r2SCAN+U run on strontium manganese palladium oxide Sr₂MnPdO₆ (R-3) finished: hole effective mass in the ab plane = 2.5 m0, hole effective mass along the c axis = 3.3 m0
a fit to the RPA's screening (on r2SCAN's bands) run on magnesium mercury telluride MgHg₄Te₅ (I-4) finished: inverse screening radius = 1.11 Å⁻¹
GLLB-SC run on indium sulfide InS (Pnnm), ε = +3% along [100], all other strain components zero finished: calculated Eg (direct) = 3.024 eV [experiment: unstrained InS (Pnnm): smallest direct gap 2.44 eV (single crystal, 300 K, optical measurements)]
HSE06 run on NiCr3O6 (R3) finished: calculated E_gap = 1.53 eV
HSE06 run on Mg-La-Sn compound MgLa₂Sn₉ (P4/mmm), neutral Sn vacancy (site 3 of 4), simulation box of 24 atoms finished: mean density of states in a window of roughly ±0.4 eV centred on EF = 0.476 states/eV per atom
PBEsol run on Sc₄CSeS₂ (Imma), 46% unlike-species pairs, Imma ordering finished: E_form = -1.63 eV/atom
HSE06+D3(BJ) run on InBiSb₂S₆ (R3m) (remark: without LO-TO splitting) finished: maximum zone-center phonon frequency (no LO-TO splitting) = 302 cm-1
r2SCAN run on Pd-Zn-Bi compound Pd₁₅ZnBi₄ (P4/mmm) finished: imaginary part of the interband dielectric function at 0.5 eV = 40, imaginary part of the interband dielectric function at 0.75 eV = 43, imaginary part of the interband dielectric function at 1 eV = 41, imaginary part of the interband dielectric function at 1.25 eV = 36, imaginary part of the interband dielectric function at 1.5 eV = 38, imaginary part of the interband dielectric function at 2 eV = 38